Q: What does r2SCAN+rVV10 give for W (110) deposited on La<sub>2</sub>SiO<sub>5</sub> (−101) (remark: this method failed a lab check: a work of adhesion's change between two substrates)?
A: The interface separation energy is 1.31 J/m^2, the work of adhesion (limited to the metal's work of cohesion) is 1.31 J/m^2 and the equilibrium wetting angle θ<sub>eq</sub> is 132 °.

Q: What does r2SCAN+D3(BJ) give for SnTiS2Se2 (P-1) (on the lattice of SnSiS2Se2)?
A: The density of states N(E) averaged over approximately E<sub>F</sub> ± 0.2 eV is 0.202 states/eV per atom.

Task: estimate the DFT (r2SCAN) result for W5Mn (Cmmm).
Answer: cell volume per atom 15 Å^3/atom

Task: estimate the DFT (r2SCAN) result for tetragonal LaPPt (I4<sub>1</sub>md).
Answer: lightness (L*) 69, CIELAB red-green coordinate a* -2, CIELAB b* (+ yellow, − blue) 0.00 and CIE 1976 a,b chroma 2

Task: estimate the r2SCAN+rVV10 result for monoclinic Cl<sub>3</sub>Lu (C2/m).
Answer: calculated lowest direct bandgap 5.29 eV

Q: What does r2SCAN with HSE06 band edges give for a missing S atom in cubic ordered Mg<sub>0.25</sub>Zn<sub>0.75</sub>S (P-43m)?
A: The free-to-bound emission linewidth at room temperature (electron capture in charge state +1) is 0.60 eV.

Task: estimate the DFT (r2SCAN) result for tetragonal AuNbNiZn (P4mm).
Answer: absorption cross section per unit volume of a small sphere in water from 400 to 700 nm 17 μm²/μm³ and absorption cross section per unit volume of a small sphere in water from 700 to 1350 nm 4.8 μm²/μm³

Task: estimate the DFT (r2SCAN) result for CdNp4O12 (P-1).
Answer: distance to the convex hull 48 meV atom⁻¹, E<sub>coh</sub> per atom 5.98 eV atom⁻¹, D<sub>calc</sub> 7.45 g/cm^3 and E<sub>form</sub> (SOC) -2.929 eV atom⁻¹

Q: What does hybrid DFT (HSE06) give for S on F's site in BaZn(CO3)F2 (P63/m) (remark: further charges may be stable)?
A: The charge-state transition level (3+/+) referenced to the VBM is 1.40 eV, the charge-state transition level (3+/+) under the CBM is 5.74 eV, the charge-state transition level (+/0) referenced to the VBM is 2.34 eV, the charge-state transition level (+/0) under the CBM is 4.80 eV, the charge-state transition level (0/−) referenced to the VBM is 2.99 eV and the charge-state transition level (0/−) under the CBM is 4.15 eV.

Task: estimate the DFT (r2SCAN) result for Sr3Si2B6O16 (P-1).
Answer: ΔH<sub>f</sub> -3.0 eV atom⁻¹

Task: estimate the TASK result for orthorhombic La<sub>2</sub>MgO<sub>5</sub>Sr (Immm) (remark: doubtful).
Answer: effective mass of electrons 1.15 m_e

Q: What does MACE-MPA-0 (machine-learned potential) give for the (11-20) facet of trigonal Cu<sub>3</sub>NiSi<sub>2</sub>Sr<sub>2</sub> (P3m1) (10.2 Å film)?
A: The surface energy γ is 1.0 J/m^2.

Task: estimate the DFT (r2SCAN) result for rhombohedral AgBTi (R3m).
Answer: maximum ρλ over the transport axes 78.1 ×10⁻¹⁶ Ω m²

Q: What does DFT (r2SCAN) give for orthorhombic GeMnO (Imm2) (at 300 K)?
A: The median heat-carrier speed in the least thermally conductive direction is 1.9 km/s and the median relaxation time of heat-carrying phonons along the lowest-κ direction is 10 ps.

Q: What does r2SCAN+rVV10 give for monoclinic BeCsTe<sub>3</sub>V (P2<sub>1</sub>/m)?
A: The cell volume per atom is 31 Å^3/atom.

Q: What does r2SCAN+rVV10 give for hexagonal ordered Ba<sub>0.25</sub>Ca<sub>0.75</sub>S (P6<sub>3</sub>/mmc)?
A: The band-gap shift per unit pressure is -29.8 meV/GPa, the calculated bandgap volume deformation potential α<sub>V</sub> is 1.72 eV, the calculated derivative of the smallest direct gap with respect to ln V is 1.06 eV and the modulus of hydrostatic compression is 57.6 GPa.

Q: What does phonons alone in r2SCAN, at 300 K give for L12 ScAl3 (Pm-3m) (spin-orbit: if heavy)?
A: The phonon-limited electrical resistivity at room temperature is 6.24 uOhm cm and the electron MFP at room temperature (r²SCAN, incl. SOC correction if any) is 22.6 nm.

Q: What does r2SCAN+rVV10 give for monoclinic La<sub>4</sub>PSSb<sub>2</sub> (P2/m)?
A: The hyperbolic spectral bandwidth Δ(ħω) is 0.00 eV and the average interband dielectric loss factor ε″ over the 800–2500 nm band is 2.2.

Task: estimate the DFT (r2SCAN) result for rhombohedral ordered Hf<sub>0.5</sub>Zr<sub>0.5</sub>Cu<sub>3</sub> (R-3).
Answer: free-carrier plasma energy without interband screening 3.84 eV, smallest eigenvalue of the unscreened plasma frequency tensor 3.59 eV, ħω of the lowest plasmon 14.02 eV, solar absorptance α<sub>s</sub> (opaque) 46 %, luminous transmittance T<sub>lum</sub> for a 10 nm thin film 21 % and hyperbolic spectral bandwidth Δ(ħω) 0.00 eV

Q: What does hybrid DFT (HSE06) give for monoclinic CrSiF<sub>6</sub>·4H<sub>2</sub>O (P2<sub>1</sub>/c)?
A: The magnitude of the largest Cr magnetic moment within atomic spheres is 3.19 Bohr magnetons.

Task: estimate the DFT (r2SCAN) result for rhombohedral HoLiSe<sub>2</sub> (R-3m).
Answer: ΔH<sub>f</sub> -2.0 eV atom⁻¹

Q: What does DFT (r2SCAN) give for Hf2Rh2Al (Immm)?
A: The average QTAIM atomic volume of Hf is 14.5 Å^3, the average QTAIM atomic volume of Rh is 24.7 Å^3 and the average QTAIM atomic volume of Al is 8.9 Å^3.

Q: What does MEAM (force field) give for L12 Al<sub>3</sub>Ti (-0.5% uniaxial strain along [110])?
A: The lowest zone-centre optic mode frequency (negative when imaginary) is 223.4 cm^-1.

Q: What does DFT-PBEsol give for cubic Al<sub>3</sub>W (Pm-3m) (on the lattice of TiAl3)?
A: The lowest zone-centre optic mode frequency (negative when imaginary) is 176.9 cm^-1.

Q: What does DFT (r2SCAN) give for BaRh5Sb3 (Cmcm)?
A: The calculated band gap E<sub>g</sub> is 0.0 eV.

Task: estimate the DFT (r2SCAN) result for CaGe (Cmcm).
Answer: resistivity temperature coefficient α at room temperature 0.36 % per K, volume resistivity at 77 K 5.5 uOhm cm, resistivity of a 8 nm nanowire along the most favorable of the three axes at room temperature 43 uOhm cm, current-weighted electron mean free path at room temperature 9.4 nm, τ<sub>Drude</sub> (300 K) 15 fs and carrier thermal conductivity at room temperature according to the Wiedemann–Franz law 20 W/m-K

Task: estimate the DFT (r2SCAN) result for MgIrSi (Pnma).
Answer: bulk modulus K 160 GPa

Q: What does DFT (r2SCAN) give for monoclinic Hf<sub>2</sub>MnSi<sub>2</sub> (C2/m)?
A: The total magnetic moment per atom is 0.0 μB/atom.

Q: What does DFT (r2SCAN) give for YSi2 (P6/mmm) (+0.8% uniaxial strain along [0001])?
A: The cell volume per atom is 19 Å^3/atom.
In experiments on unstrained YSi2 (P6/mmm), the volume is 17.53 Å³/atom (diffraction).

Q: What does DFT (r2SCAN) give for β-La2WO6 (P212121)?
A: The D<sub>calc</sub> is 7.40 g/cm^3, the E<sub>compound</sub> − E<sub>competing</sub> phases is 7 meV atom⁻¹ and the E<sub>coh</sub> per atom is 6.92 eV atom⁻¹.

Q: What does PET-OMat-S (machine-learned potential) give for tetragonal AgCu<sub>3</sub>In<sub>5</sub> (I-4m2) (+1.5% shear strain between [001] and [100])?
A: The strain energy per atom is 0.237 meV atom⁻¹ and the shearing stress (τ) is 0.249 GPa.

Task: estimate the DFT (r2SCAN) result for trigonal GeO<sub>6</sub>TeZn (P312).
Answer: Kurtz–Perry effective second-harmonic generation coefficient d<sub>KP</sub> 0.82 pm/V, maximum second-order NLO coefficient d for co-polarized fundamental and SH waves 1.19 pm/V and Miller δ 0.034 pm/V